Calculated properties

CaMgAu₂ [R-3m, no. 166]
functional: r2SCAN meta-GGA
3d-projected local density of states at the Fermi level per eV per calcium atom: 0.43
5d-projected local density of states at the Fermi level per eV per gold atom: 0.042

CaAgSbTe₃ [P2₁/m, no. 11], Ca_{Ag}, growth conditions most conducive to defect formation
functional: r²SCAN+rVV10 with HSE06 band edges
remark: further charges may be stable
defect formation enthalpy with the Fermi energy at midgap: 1.54 eV

Zn₃S₂Te [Imm2, no. 44]
functional: MACE-MPA-0 (machine-learned potential)
volume per atom: 23.0 Å³ per atom

NaBa₃IrO₆ [R-3c, no. 167]
functional: r2SCAN meta-GGA
CBM effective mass: 7.40 m₀

MnGeO₃ ilmenite
functional: PBEsol+U
maximum polar LO phonon wavenumber: 677 cm^-1

defect chalcopyrite CdIn₂Te₄ [I-4, no. 82], conduction electrons
functional: r²SCAN + SOC
Seebeck coefficient S at T = 600 K and doping concentration 1e+18 cm⁻³: -351 μV K⁻¹
Seebeck coefficient S at T = 600 K and doping concentration 1e+19 cm⁻³: -183 μV K⁻¹
Seebeck coefficient S at T = 600 K and doping concentration 1e+20 cm⁻³: -124 μV K⁻¹

Gd₃BiO₄Br₄ [Amm2, no. 38]
functional: r²SCAN+rVV10
exfoliation energy: 19.6 meV/Å^2
exfoliation energy: 49 meV/atom
work function difference ΔΦ between the two faces of the monolayer: 0.55 eV
layer thickness z_max − z_min from atomic coordinates: 5.62 Å
lattice strain on going from bulk to free-standing monolayer: -0.5 %

IrSn [P-3m1], Ni substituting for Sn, 1 in 18
functional: HSE06 hybrid DFT
electronic DOS in a window of about ±0.4 eV centered on the Fermi energy: 0.337 states/eV per atom

C₆H₁₄O₂S₂ [P-1, no. 2]
functional: r²SCAN+rVV10
elastic modulus c11: 28.8 GPa
elastic modulus c12: 6.5 GPa
elastic modulus c13: 4.9 GPa
elastic modulus c22: 26.0 GPa
elastic modulus c23: 16.3 GPa
elastic modulus c33: 17.8 GPa

Mn₂Co₂Ni₂InGa [P-4m2, no. 115]
functional: r2SCAN meta-GGA
logarithmic derivative of the magnetic moment with respect to volume: 0.44
K: 159 GPa

Li₄Ba₃P₄ [Immm, no. 71]
functional: r2SCAN meta-GGA
smallest phosphorus–phosphorus separation d_min: 2.25 Å
nearest-neighbour bond length d(Li–P): 2.70 Å
nearest-neighbour bond length d(Li–Ba): 3.23 Å
nearest-neighbour bond length d(Ba–P): 3.26 Å

ThCr2Si2-type ScCo₂Si₂
functional: r2SCAN meta-GGA
nearest-neighbour bond length d(Co–Si): 2.22 Å
nearest-neighbour bond length d(Sc–Si): 2.90 Å

CeHPo [P-6m2, no. 187]
functional: r2SCAN meta-GGA
per-atom electron population of the occupied Ce(5d) states: 2.0
occupied Ce 5d band center relative to the valence band maximum: -2.76 eV
per-atom electron population of the occupied Ce(4f) states: 1.2
occupied Ce 4f band center relative to the valence band maximum: -0.29 eV
per-atom electron population of the occupied H(1s) states: 1.2
occupied H 1s band center relative to the valence band maximum: -3.43 eV

wurtzite CdS [P6₃mc, no. 186]
functional: r2SCAN meta-GGA
lowest optical phonon frequency at Γ (imaginary shown as negative): 42.00 cm^-1
mean phonon thermal conductivity κ_ph at a temperature of 300 K: 14.71 W m-1 K-1
phonon thermal conductivity perpendicular to the c-axis at room temperature: 14.43 W m-1 K-1
lattice thermal conductivity in the c direction at room temperature: 15.27 W m-1 K-1
orientation-averaged phonon thermal conductivity at room temperature for isotopically pure material: 15.49 W m-1 K-1
lab value: thermal conductivity = 20 W/(m K) (283 K, handbook value), thermal conductivity = 14 W/(m K) (greenockite, in the basal plane), thermal conductivity = 20 W/(m K) (along c, 300 K)

SrCl₂ [P6₃/mmc, no. 194]
functional: GGA-PBEsol
formation energy per atom: -2.40 eV per atom
lab value: SrCl2 (Fm-3m): formation enthalpy = -198.1 kcal/mol (single crystal, 298 K)

CsNiNbO2F4 [C2]
functional: HSE06 hybrid DFT
magnitude of the largest Ni magnetic moment within atomic spheres: 1.75 μ_B

Cs₃EuSb₂O₆ [P-3m1, no. 164]
functional: r2SCAN meta-GGA
saturation magnetization: 0.26 T

CdSnSbAs [I2₁2₁2₁, no. 24], T = 600 K
functional: r²SCAN+rVV10
phonon thermal conductivity along the a axis: 2.0 W m-1 K-1
LTC along the b-axis: 2.1 W m-1 K-1
phonon thermal conductivity parallel to c: 1.9 W m-1 K-1

MgTi₇O₁₂ [C2/c, no. 15], double counting: fixed, bands: r2scan, kelvin: 600
functional: r²SCAN+DMFT at 600 K with a fixed double counting
magnetic-ion contribution to the states at the poorer edge of the DMFT gap (0 if there is no gap or a wide band sets it): 0.00 %

CdZnTe₂ [Cm, no. 8], conduction electrons
functional: r²SCAN + SOC
maximum PF/τ at room temperature: 1.3 ×10¹⁰ W/(m K² s)
maximum PF/τ at 600 K: 4.2 ×10¹⁰ W/(m K² s)
maximum PF/τ at 900 K: 10 ×10¹⁰ W/(m K² s)

PtAsP [P2₁/c, no. 14]
functional: HSE06 hybrid DFT
calculated band gap: 0.00 eV

Rb3Sc2NpTe6 [C2/m]
functional: r²SCAN+rVV10
ΔE_hull: 11 meV/atom
cohesive energy: 4.02 eV per atom
volumetric mass density: 5.28 g/cm^3
E_form (SOC): -1.426 eV per atom

NiWO4 [P2/c], -1% biaxial strain in the (010) plane
functional: HSE06 hybrid DFT
calculated band gap: 3.34 eV
lab value: unstrained NiWO4 (monoclinic wolframite, P2/c): band gap = 3.0 eV (powder, 300 K, optical absorption)

Al4GaP3Se3 [Pmm2]
functional: evGW0@r²SCAN
remark: doubtful: the k-points may have missed a band edge, or a crossing of bands
calculated band gap: 2.19 eV

YMg5Ir [Cmcm]
functional: r2SCAN meta-GGA
nearest-neighbour bond length d(Mg–Ir): 2.72 Å
nearest-neighbour bond length d(Y–Ir): 2.93 Å
smallest magnesium–magnesium separation d_min: 3.02 Å

Cu₂HfGa [Fm-3m, no. 225]
functional: r2SCAN meta-GGA
volumetric mass density: 10.77 g/cm^3
decomposition energy (negative if stable): 72 meV/atom
cohesive energy: 4.53 eV per atom
density of states at the Fermi level: 0.27 per eV per atom

SrGa₂I₈ [C2/m, no. 12]
functional: r²SCAN+rVV10
nearest-neighbour bond length d(Ga–I): 2.53 Å
nearest-neighbour bond length d(Sr–I): 3.25 Å

InP
functional: RPBE
volume per atom: 27.2 Å³ per atom
lab value: volume = 25.41 Å³/atom (diffraction)

InScAl₂N₄ [I-4m2, no. 119]
functional: HSE06 hybrid DFT
calculated band gap: 3.18 eV

rubidium trisulfide (110) [Cmc2₁] covered by palladium silicide (0001) [P-62m]
functional: r²SCAN+rVV10
shortest interatomic distance across the interface: 2.21 Å
interface dipole Δ: 1.78 eV

Ta₄Fe₄Si₇ [I4/mmm, no. 139]
functional: HSE06 hybrid DFT
calculated band gap: 0.00 eV

Cu₆MnTaS₈ [P-4m2, no. 115]
functional: r2SCAN meta-GGA
elastic modulus c11: 75.4 GPa
elastic modulus c12: 35.5 GPa
elastic modulus c13: 18.4 GPa
elastic modulus c33: 93.7 GPa
elastic modulus c44: 19.6 GPa
elastic modulus c66: 36.2 GPa